{"compound": "V₂O₅ (vanadium oxide)", "space_group": "Fdd2, No. 43", "method": "r²SCAN+U", "V/N [Å^3/atom]": 19.3, "experiment": "V2O5 (Pmmn): volume = 12.65 Å³/atom (diffraction)"}
{"compound": "rutile SnO₂", "space_group": "P4₂/mnm, No. 136", "method": "PBEsol", "V/N [Å^3/atom]": 12.2, "experiment": "volume = 11.92 Å³/atom (diffraction)"}
{"compound": "intermetallic Pd₃HgTl₂", "space_group": "P6/mmm, No. 191", "method": "r²SCAN", "V/N [Å^3/atom]": 21.4}
{"compound": "D022 Al₃Ti", "method": "EAM (force field)", "remark": "doubtful: it relaxed to a cell whose proportions differ from the given one's by over 8%", "V/N [Å^3/atom]": 16.7}